* C(110) surface (space group Fd-3m, cubic), 15.1 Å film, hydrogen-capped: PBE calculated band gap 2.00 eV [lab value: bulk C (diamond, Fd-3m): band gap = 5.5 eV]
* Ca2N (space group R-3m): LDA density of states within about 0.2 eV of the Fermi level 0.299 states/eV per atom, mean Fermi velocity 4.553 10⁵ m/s
* TaRe2 (space group P-3m1, trigonal): r2SCAN resistivity at 300 K 14.5 μΩ cm
* In2AlP2Sb (space group I-4m2, tetragonal): r2SCAN volume 26.5 Å³ per atom
* Al2Ir (space group P4/mmm, tetragonal): LDA volume 16.4 Å³ per atom
* MnF6 (space group P-1, triclinic): r2SCAN+U+rVV10 density 3.34 g/cm³
* P-Cu2WS4: r2SCAN+rVV10 formation energy -0.51 eV per atom
* cubic SrCl2: PET-OMAD-S (machine-learned potential) volume 27.5 Å³ per atom [lab value: volume = 28.30 Å³/atom (diffraction)]